Calculated properties

Within r2SCAN+rVV10, C<sub>4</sub>H<sub>9</sub>CuNO<sub>3</sub> [P2<sub>1</sub>/c] is found to have a heat capacity at constant volume (50 K) of 36 J/(mol K), a heat capacity at constant volume (100 K) of 79 J/(mol K), a heat capacity at constant volume (200 K) of 131 J/(mol K), a heat capacity at constant volume (298 K) of 171 J/(mol K), a heat capacity at constant volume (600 K) of 272 J/(mol K) and a heat capacity at constant volume (1000 K) of 344 J/(mol K).

Within r2SCAN meta-GGA, RuSe<sub>2</sub> [Pa-3] is found to have an average linear CTE at 300 K of 7.517 ppm/K, a Grüneisen γ(300 K) of 1.577, a heat capacity C<sub>p</sub> at 300 K of 69.42 J/(mol K) and an entropy at 298.15 K of 81.33 J/(mol K). Measurements on it find a linear thermal expansion coefficient of 8.87 10⁻⁶/K (powder, 298 K, X-ray diffraction), a heat capacity of 69.96 J/(mol K) (powder, 298.15 K, adiabatic calorimetry) and a standard entropy of 80.8 J/(mol K) (298.15 K, adiabatic calorimetry).